crystal & symmetry & method & isotropic shear modulus [GPa] & isotropic Young's modulus [GPa] & isotropic Poisson's ratio & elastic constant C11 [GPa] & elastic constant C12 [GPa] & elastic constant C13 [GPa] & experiment \\
\hline
CeOs4P12 & Im-3 & BLYP & 110 & 264 & 0.195 & 294 & 69.0 & 69.0 & - \\
Ce1 Ru2 Si2 & I4/mmm & rev-vdW-DF2 & 76.5 & 197 & 0.285 & 250 & 147 & 91.0 & C11 = 214.5 GPa (tetragonal ThCr2Si2-type, 300 K, elastic constants reported in earlier work), C12 = 67 GPa (tetragonal ThCr2Si2-type, 300 K, elastic constants reported in earlier work), C13 = 80.6 GPa (tetragonal ThCr2Si2-type, 300 K, elastic constants reported in earlier work) \\